Simulation summary

| formula | space group | system | method | remark | result | experimental value |
|---|---|---|---|---|---|---|
| Ra3TiNb2O9 (radium titanium niobium oxide) | C2/m | - | r²SCAN+U | - | maximum sphere-projected spin moment 0.73 μB | - |
| As1 O7 P1 Zn2 | Cm | (010) slab, outermost layer Zn, subsurface O, from the bulk band edges | r2SCAN meta-GGA | - | CBM depth below vacuum 3.64 eV | - |
| C1 Hf1 Te1 Zr1 | P-3m1 | - | r2SCAN meta-GGA | - | unscreened free-carrier plasma energy ħω_p 3.36 eV; smallest principal value of unscreened ħω_p 2.94 eV; lowest bulk plasmon energy 19.03 eV; −ε′/ε″ (633 nm) 0.00; solar-weighted absorptance of an optically thick sample 50 %; luminous transmittance of a 10 nm thick film 38 % | - |
| PtIn2 | Fm-3m | - | r2SCAN meta-GGA | - | atomic volume 21.9 Å^3/atom | volume = 21.37 Å³/atom (diffraction) |
| amorphous Ge39P12Se27S22 | - | - | r²SCAN+rVV10 | a learned potential made the glass | Born effective charge averaged over Ge atoms 2.30 e; Born effective charge averaged over P atoms -0.46 e; Born effective charge averaged over S atoms -1.91 e; Born effective charge averaged over Se atoms -1.58 e | - |
| LaRhGe3 | I4mm | - | r2SCAN meta-GGA | - | unscreened free-carrier plasma energy ħω_p 4.05 eV; smallest principal value of unscreened ħω_p 3.99 eV; lowest bulk plasmon energy 15.64 eV; solar-weighted absorptance of an optically thick sample 44 %; luminous transmittance of a 10 nm thick film 21 %; hyperbolic spectral bandwidth Δ(ħω) 0.00 eV | - |
| orthorhombic copper germanate | - | - | r²SCAN+rVV10 | not the ground state | largest on-site spin moment 0.715 μB | - |
| V6MoRu5 | Cmmm | - | r2SCAN meta-GGA | - | Curie temperature (Tc) 253 K; molecular-field ordering temperature 280 K; Weiss temperature θW 280 K; width of the magnon spectrum 463 meV | - |